Values from experiment

## Ce2C3 (I-43d, Z = 8)
Experimental results
volume of the unit cell: 602.9 Å³